Q: What does HSE06 hybrid DFT give for As interstitial migration in carborundum (P63mc) (4H, 3+ charge state)?
A: The migration barrier within the (0 0 1) plane is 2.10 eV.

Task: estimate the r2SCAN+rVV10 result for Sn4BiSb (Pmmm).
Answer: Fermi-level DOS projected onto Sn 5s orbitals (per eV per Sn atom) 0.083, Fermi-level DOS projected onto Sn 5p orbitals (per eV per Sn atom) 0.41, Fermi-level DOS projected onto Bi 6s orbitals (per eV per Bi atom) 0.048, Fermi-level DOS projected onto Bi 6p orbitals (per eV per Bi atom) 0.46, Fermi-level DOS projected onto Sb 5s orbitals (per eV per Sb atom) 0.060 and Fermi-level DOS projected onto Sb 5p orbitals (per eV per Sb atom) 0.41

Task: estimate the r2SCAN meta-GGA result for Ca3LaP3 (P213).
Answer: ion-clamped dielectric constant 9.25, phonon contribution to the static permittivity 14.9, n 3.04, optical birefringence 0.000, reflectance in the transparent region below the gap 0.255 and α_e 30.3 Å³ per formula unit

Task: estimate the r2SCAN+rVV10 result for Cs2MnVSe4 (Fddd).
Answer: nearest-neighbour bond length d(V–Se) 2.34 Å, nearest-neighbour bond length d(Mn–Se) 2.49 Å and nearest-neighbour bond length d(Cs–Se) 3.61 Å

Q: What does r2SCAN meta-GGA give for Ra3NpO6 (C2/m)?
A: The electron DOS effective mass is 23 m₀, the effective density of states for electrons at T = 300 K is 2.8e+21 cm⁻³, the separation between the lowest conduction band and the next one of the same spin is 0.00 eV, the valence band DOS mass is 33 m₀, the effective density of states for holes at T = 300 K is 4.7e+21 cm⁻³ and the valence-band separation E_v1 − E_v2 within the VBM spin channel is 0.51 eV.

Task: estimate the GGA-PBEsol result for a neutral Mo monovacancy (next to 1 Mo and 11 Pd) in Mo3Pd13 (Amm2) (32-atom cell, Mo-rich).
Answer: E_f 1.8 eV

Task: estimate the r2SCAN meta-GGA result for Pd3Au2Sn2 (R-3m).
Answer: Fermi-level DOS projected onto Pd 4d orbitals (per eV per Pd atom) 0.27, Fermi-level DOS projected onto Au 5d orbitals (per eV per Au atom) 0.11, Fermi-level DOS projected onto Sn 5s orbitals (per eV per Sn atom) 0.099 and Fermi-level DOS projected onto Sn 5p orbitals (per eV per Sn atom) 0.53

Q: What does r2SCAN meta-GGA give for Fe4CoAl2 (R-3m)?
A: The shear modulus G is 79.9 GPa, the E-modulus is 205 GPa, the Poisson's ratio is 0.28, the density is 6.66 g/cc, the bulk modulus (K) is 156 GPa and the universal anisotropy index A^U is 1.7.

Task: estimate the r2SCAN meta-GGA result for Zr4Ni2In5 (P2/m).
Answer: Fermi-level DOS projected onto Zr 4d orbitals (per eV per Zr atom) 0.72, Fermi-level DOS projected onto Ni 3d orbitals (per eV per Ni atom) 0.41, Fermi-level DOS projected onto In 5s orbitals (per eV per In atom) 0.018 and Fermi-level DOS projected onto In 5p orbitals (per eV per In atom) 0.16

Task: estimate the r2SCAN + spin-orbit coupling result for holes in BiSc3(BO3)4 (R32).
Answer: S (300 K, doping 1e+18 cm⁻³) 689 μV/K, S (300 K, doping 1e+19 cm⁻³) 491 μV/K, S (300 K, doping 1e+20 cm⁻³) 294 μV/K and S (300 K, doping 1e+21 cm⁻³) 116 μV/K

Q: What does v2-sregTM give for the (100) surface of V6Mo (C2/m) (17.8 Å film)?
A: The calculated band gap is 0.0 eV.

Task: estimate the r2SCAN meta-GGA result for La3AlTe6 (Cmc21).
Answer: shear modulus G 17 GPa and E-modulus 45 GPa

Q: What does r2SCAN+rVV10 give for Pb3SnTe4 (P4/mmm)?
A: The B_0 is 45 GPa.

Q: What does GGA-PBEsol give for MgCdZn2O4 (R3m)?
A: The average electron effective mass is 0.15 m₀.

Task: estimate the GGA-PBEsol result for SrPbH2O2ClBr (P3m1) (2 + 2 superlattice).
Answer: absorption edge at α = 10 μm⁻¹ 3.775 eV, reflectance at 589 nm 13.40 %, index of refraction at 589 nm 2.155, extinction coefficient k at 589 nm 0.000, index of refraction at 193 nm 2.171 and extinction coefficient k at 193 nm 1.093

Q: What does r2SCAN+rVV10 give for Tl2CeYS4 (P2/m)?
A: The energy above the convex hull is 6 meV per atom, the cohesive energy of the solid is 4.91 eV/atom, the density is 5.90 g/cc and the formation energy per atom including spin-orbit coupling is -1.660 eV/atom.

Task: estimate the r2SCAN meta-GGA result for Sc5MgPt6 (Immm).
Answer: R at λ = 450 nm 25 %, R at λ = 550 nm 56 %, R at λ = 633 nm 68 % and R at λ = 650 nm 70 %

Q: What does a Pourbaix diagram (r2SCAN, with tabulated energies of ions and oxides) give for Sr3Ga3SbSi2O14 (P321) (pH: 7)?
A: The Gibbs free energy relative to the stable Pourbaix phases at 1.23 V and pH 7 is 0.05 eV/atom, the atomic fraction lost to dissolution or gas evolution at pH 7 and 1.23 V (excluding O and H) is 56 % and the V(O-containing solid products)/V(parent) at pH 7, E = 1.23 V is 0.4.

Q: What does HSE06 + spin-orbit coupling give for the In0.4375Ga0.5625P0.875Sb0.125/Al0.375Ga0.625As0.625P0.375 heterojunction, coherently strained to (001)-oriented GaAs?
A: The conduction band offset (Al0.375Ga0.625As0.625P0.375 relative to In0.4375Ga0.5625P0.875Sb0.125) is 0.124 eV, the valence band offset (In0.4375Ga0.5625P0.875Sb0.125 relative to Al0.375Ga0.625As0.625P0.375) is 0.269 eV, the calculated band gap of In0.4375Ga0.5625P0.875Sb0.125 is 1.486 eV and the calculated band gap of Al0.375Ga0.625As0.625P0.375 is 1.879 eV.

Q: What does PET-OMat-S (machine-learned potential) give for K2LiAgBr2Cl2 (Pmm2)?
A: The cell volume per atom is 29 A^3/atom.

Task: estimate the HSE06 hybrid DFT result for VPt (P4/mmm).
Answer: cell volume per atom 14 A^3/atom
In experiments on it, the volume is 14.08 Å³/atom (diffraction).

Q: What does GGA-PBEsol give for BaMoSe4 (I41/a)?
A: The cell volume per atom is 31 A^3/atom.

Q: What does GGA-PBEsol give for Sr2SiF8 (C2/m) (+2% uniaxial strain along [001]) (remark: without LO-TO splitting)?
A: The highest phonon wavenumber at q = 0 (without LO–TO splitting) is 789 1/cm.

Q: What does MACE-MPA-0 (machine-learned potential) give for PtCo3 (Fmmm)?
A: The Hill-averaged shear modulus G_H is 113.7 GPa, the polycrystalline Young's modulus (Hill) is 291.9 GPa, the elastic modulus C11 is 329.2 GPa, the elastic modulus C12 is 176.6 GPa, the elastic modulus C13 is 168.0 GPa and the elastic modulus C33 is 348.4 GPa.

Task: estimate the HSE06 hybrid DFT result for ordered Cs0.75K0.25F (Cmmm).
Answer: calculated direct band gap 7.27 eV and calculated band gap in the presence of spin-orbit coupling 7.10 eV

Task: estimate the r2SCAN meta-GGA result for ZrNi4Ga3 (R-3m).
Answer: number of 4d electrons per zirconium atom in filled states 3.1, occupied Zr 4d band center relative to the Fermi level -2.39 eV, number of 3d electrons per nickel atom in filled states 8.9, occupied Ni 3d band center relative to the Fermi level -2.16 eV, number of 4s electrons per gallium atom in filled states 1.2 and occupied Ga 4s band center relative to the Fermi level -7.41 eV

Task: estimate the r2SCAN+rVV10 result for CeI2Br2 (C2/c).
Answer: Bader partial charge averaged over Ce sites 1.92 e, Bader partial charge averaged over I sites -0.45 e and Bader partial charge averaged over Br sites -0.51 e

Q: What does r2SCAN+rVV10 give for PdAu2Bi4 (R-3m)?
A: The number of 4d electrons per palladium atom in filled states is 9.4, the occupied Pd 4d band center relative to the Fermi level is -2.94 eV, the number of 5d electrons per gold atom in filled states is 9.6, the occupied Au 5d band center relative to the Fermi level is -4.99 eV, the number of 6s electrons per bismuth atom in filled states is 1.9 and the occupied Bi 6s band center relative to the Fermi level is -10.98 eV.

Q: What does MACE-MPA-0 (machine-learned potential) give for a Br-on-S substitution (site 1 of 2) in a sheet of ZrTiSnS6 (1 in 24)?
A: The energy of substitution is -1.2 eV.

Task: estimate the r2SCAN meta-GGA result for Mg6PdPt (R-3m).
Answer: maximum ρλ over the transport axes 12.1 ×10⁻¹⁶ Ω m²

Task: estimate the HSE06 hybrid DFT result for NiTeO (P4/nmm) (remark: doubtful: it relaxed to a cell whose proportions differ from the given one's by over 8%).
Answer: density of states within about 0.4 eV of the Fermi energy 0.093 states/eV per atom

Q: What does r2SCAN meta-GGA give for ZrMnFe (Amm2)?
A: The number of 4d electrons per zirconium atom in filled states is 3.2, the occupied Zr 4d band center relative to the Fermi level is -2.00 eV, the number of 3d electrons per manganese atom in filled states is 5.7, the occupied Mn 3d band center relative to the Fermi level is -2.58 eV, the number of 3d electrons per iron atom in filled states is 6.7 and the occupied Fe 3d band center relative to the Fermi level is -2.45 eV.